Simulation summary

HoHg (100) grown on WO3 (001) / r2SCAN+rVV10 / shortest distance across 2.19 Å / interface dipole -2.55 eV
Sc3As2S [P-3m1] / r2SCAN / highest phonon energy 37 meV
Th2S3-type Ti2O3 [Pnma], pH: 7 / a Pourbaix diagram (r2SCAN, with tabulated energies of ions and oxides) / driving force to decompose in water at pH 7 and 1.23 V 0.71 eV per atom / share of its atoms other than O and H that dissolve or leave as gas at pH 7 and 1.23 V 0.00 % / volume of the solids with oxygen that it turns into at pH 7 and 1.23 V, over its own 1.4
Sr3Ta2VO9 [P-3m1] / r2SCAN+U / bulk modulus 160 GPa
w-AlN, Ru dopant on an Al site / HSE06 / zero phonon line (electron capture at charge +1) 2.86 eV / relaxation energy (electron capture at charge +1) 0.76 eV / mean phonon energy (electron capture at charge +1) 90 meV / lower bound on the Huang Rhys factor (electron capture at charge +1) 8.5 / classical barrier to nonradiative capture (electron capture at charge +1) 1.43 eV / emission peak if radiative (electron capture at charge +1) 2.09 eV
NiAuIn2 [P-3m1] / r2SCAN / colour CIELAB (L*) 82 / colour CIELAB (a*) 1 / colour CIELAB (b*) -1 / colour CIELAB (C*) 1
BaPd2Si [R-3m] / r2SCAN / energy of formation -0.7 eV/atom
R-3m CuAlO2(01-12) on R-3m SrCN2(01-12) / r2SCAN+rVV10 with HSE06 band edges / valence offset (film less substrate) 0.52 eV / conduction offset (film less substrate) -0.39 eV
Fe2As2TeSe [P-1] / PBEsol / mean electron mass 1.11 m_e
Ca2LaAl9 [R-3m] / r2SCAN / shear modulus 41.7 GPa / Young's modulus 104 GPa / Poisson ratio 0.25 / density 3.12 g/cm³ / hydrostatic bulk modulus 68.1 GPa / universal anisotropy index 0.17
NaLaMgTeO6 [P21/m] / r2SCAN / volume 12 Å³/atom
Zr3GeO8 [I-42m], Co dopant on a Ge site, 1 in every 4 substituted / HSE06 / lattice constant a 5.004 Å / lattice constant c 10.46 Å / mean distance from the doped site to its 4 nearest neighbours 1.799 Å / change in volume per atom 0.174 %
CeThN2Te [I4mm] / r2SCAN shifted to the HSE06 gap with spin–orbit coupling / refractive index at long wavelengths 3.16 / electronic permittivity 9.97 / refractive index at 589 nm 3.70 / birefringence at long wavelengths 0.238 / birefringence at 589 nm 0.055 / onset of direct absorption at 1 per μm 1.42 eV
Al(SeH)Se [Pm] / r2SCAN+rVV10 / mean Bader charge (Al) 2.22 e / mean Bader charge (H) 0.03 e / mean Bader charge (Se) -1.13 e
half-Heusler ErAuSn / r2SCAN (remark: 4f levels left out) / computed least direct gap 1.12 eV / computed band gap with spin-orbit coupling 0.00 eV
CsRbNa2S2 [P4mm] / HSE06 / computed least direct gap 3.56 eV / computed band gap with spin-orbit coupling 3.42 eV
cubic Y2O3 [Ia-3], complex of a N dopant on an O site and a N dopant on an O site / HSE06 / net spin moment (charge +3) 1 μB / net spin moment (charge +2) 2 μB / net spin moment (charge +1) 1 μB / net spin moment (charge -2) 0 μB
MgZnSe2 [R3m], Zn monovacancy, at the chemical potential limit most favorable to the defect / r2SCAN+rVV10 with HSE06 band edges / formation energy with Fermi level in mid gap 1.56 eV
Zn4InGaO7 [P6_3/mmc] / r2SCAN / volume at 300 K 11.86 Å³/atom / density at 300 K 6.01 g/cm³ / static bulk modulus 164 GPa / bulk modulus at 0 K 160 GPa
CaRuRhC2 [I-4m2] / r2SCAN / states at the Fermi level per eV per atom of its element (Ca 3d) 0.19 / states at the Fermi level per eV per atom of its element (Ru 4d) 0.46 / states at the Fermi level per eV per atom of its element (Rh 4d) 0.25 / states at the Fermi level per eV per atom of its element (C 2p) 0.29
Eu2GeSe4 [P2_1/m] / r2SCAN+rVV10 / field gradient Vzz (Ge) 1.42 ×10²¹ V/m² / field gradient's asymmetry (Ge) 0.21 / quadrupole coupling size (Ge) 6.74 MHz / highest NQR line (Ge) 1.12 MHz
ilmenite CdSnO3 [R-3] / DD-r2SCANH / computed smallest direct gap 3.830 eV; vs lab value: band gap = 3.07 eV (ilmenite)
Ca3Ce2NpN6 [C2/m], 237Np Mössbauer spectrum / r2SCAN / isomer shift against NpAl2 (Np) -14 mm/s
ZrMnP2S [Pmmn] / r2SCAN+rVV10 / density 4.56 g/cm³ / energy above competing phases 104 meV/atom / cohesive energy 4.96 eV/atom / states at Fermi level 0.08 per eV per atom